Computed values

Calculations on titanium vanadium carbide (TiV₂C₂) (space group Immm) with DFT-r2SCAN yield an isochoric heat capacity C_V at T = 50 K of 5.5 J/(mol K), an isochoric heat capacity C_V at T = 100 K of 27.0 J/(mol K), an isochoric heat capacity C_V at T = 200 K of 64.5 J/(mol K), an isochoric heat capacity C_V at T = 298 K of 87.0 J/(mol K), an isochoric heat capacity C_V at T = 600 K of 112.5 J/(mol K) and an isochoric heat capacity C_V at T = 1000 K of 120.0 J/(mol K).
Calculations on the Ca-Y-In compound CaYIn₂ (space group Fm3̄m) with DFT-r2SCAN yield an E_above_hull of 28 meV per atom, a cohesive energy of 3.33 eV/atom, a density of states at the Fermi level of 0.48 per eV per atom, a bare electronic specific heat coefficient γ of 4.56 mJ/(mol K²) and a volumetric mass density of 5.46 g/cc.
Calculations on LaNbGe (space group I4/mmm) with DFT-r2SCAN yield an E_above_hull of 74 meV per atom, a cohesive energy of 5.37 eV/atom, a density of states at the Fermi level of 0.58 per eV per atom, a bare electronic specific heat coefficient γ of 4.08 mJ/(mol K²) and a volumetric mass density of 7.11 g/cc.
Calculations on ordered Ge₀.₂₅Si₀.₇₅ (space group P6̄m2) with DFT-r2SCAN yield an entropy at 298.15 K of 21.70 J/(mol K).
With DFT-r2SCAN, we obtain for Nb2WMo (space group Pmmm) a minimum optical phonon frequency ω_min at the Γ point (imaginary modes negative) of 160.3 cm⁻¹, a directionally averaged linear coefficient of thermal expansion (CTE) at 300 K of 5.735 ×10⁻⁶ K⁻¹, an average Grüneisen parameter at 300 K of 1.713, a constant-pressure heat capacity at 300 K of 95.88 J/(mol K) and an entropy at 298.15 K of 122.80 J/(mol K).
With DFT-r2SCAN, we obtain for Cu₂BS₃ (space group Cc) a vibrational entropy at 50 K of 11.4 J/(mol K), a vibrational entropy at 100 K of 39.6 J/(mol K), a vibrational entropy at 200 K of 96.0 J/(mol K), a vibrational entropy at 298 K of 141.6 J/(mol K), a vibrational entropy at 600 K of 235.8 J/(mol K) and a vibrational entropy at 1000 K of 309.6 J/(mol K).
With DFT-r2SCAN, we obtain for the Nb-Ni-In compound NbNiIn (space group F4̄3m) a vibrational entropy at 50 K of 6.3 J/(mol K), a vibrational entropy at 100 K of 27.0 J/(mol K), a vibrational entropy at 200 K of 65.4 J/(mol K), a vibrational entropy at 298 K of 92.1 J/(mol K), a vibrational entropy at 600 K of 142.5 J/(mol K) and a vibrational entropy at 1000 K of 180.3 J/(mol K).
Calculations on calcium lanthanum yttrium telluride (Ca₃LaY₂Te₆) (space group C2/m) with r2SCAN+rVV10 yield an E_above_hull of 37 meV per atom, a cohesive energy of 4.64 eV/atom, a density of states at the Fermi level of 0.44 per eV per atom, a bare electronic specific heat coefficient γ of 12.4 mJ/(mol K²), a volumetric mass density of 5.38 g/cc and a formation enthalpy with spin-orbit coupling of -1.751 eV/atom.
With DFT-r2SCAN, we obtain for magnesium platinum germanide (Mg₂Pt₃Ge) (space group R3̄m) an E_above_hull of 31 meV per atom, a cohesive energy of 4.80 eV/atom, a density of states at the Fermi level of 0.27 per eV per atom, a bare electronic specific heat coefficient γ of 3.78 mJ/(mol K²), a volumetric mass density of 11.78 g/cc and a formation enthalpy with spin-orbit coupling of -0.717 eV/atom.
With r2SCAN+rVV10, we obtain for merenskyite (palladium ditelluride) (PdTe2) a 300 K volume of 24.75 A^3/atom, a crystal density (300 K) of 8.09 g/cc, a bulk modulus K_0 in the static approximation of 61 GPa, a bulk modulus B at 0 K of 60 GPa, a bulk modulus B at 300 K of 55 GPa and an isobaric heat capacity at 300 K of 74.7 J/(mol K). Measurements on it find a volume of 23.90 Å³/atom (113 K, diffraction), a density of 8.3 g/cm³ (Cd(OH)2 (C6) type, single crystal, X-ray density), a bulk modulus of 62.9 GPa (trigonal layered CdI2-type, powder, 300 K, high-pressure XRD) and a heat capacity of 18.31 cal/(mol K) (298 K).
With DFT-r2SCAN, we obtain for the Ag-In-Ga compound Ag₈InGa₄ (space group C2/m) an E_above_hull of 58 meV per atom, a cohesive energy of 2.79 eV/atom, a density of states at the Fermi level of 0.32 per eV per atom, a bare electronic specific heat coefficient γ of 9.8 mJ/(mol K²) and a volumetric mass density of 9.20 g/cc.
With PET-OMAD-S (machine-learned potential), we obtain for the Nb-Cr-Cu compound Nb₂CrCu (space group Fm3̄m) a minimum optical phonon frequency ω_min at the Γ point (imaginary modes negative) of 154.7 cm⁻¹, a directionally averaged linear coefficient of thermal expansion (CTE) at 300 K of 8.744 ×10⁻⁶ K⁻¹, an average Grüneisen parameter at 300 K of 1.745, a constant-pressure heat capacity at 300 K of 95.80 J/(mol K) and an entropy at 298.15 K of 138.92 J/(mol K).